{"compound": "NbTiC₂(101̄4) slab", "space_group": "R3̄m", "system": "NbTiC2 termination above NbTiC2", "method": "r2SCAN", "directionally averaged tensile surface stress [N/m]": 3.9}
{"compound": "CsAgHfBr6", "space_group": "P-31c", "method": "r2SCAN+rVV10", "calculated E_g [eV]": 2.77}
{"compound": "SnHgSr", "space_group": "P6₃mc", "system": "ε_[0001] = +2%, uniaxial", "method": "HSE06", "remark": "without LO-TO splitting", "highest-frequency Γ mode without LO–TO splitting [cm⁻¹]": 136}
{"compound": "Cu₂Y", "space_group": "Imma", "method": "r2SCAN", "volume [Å^3/atom]": 17.7, "experiment": "volume = 18.07 Å³/atom (diffraction)"}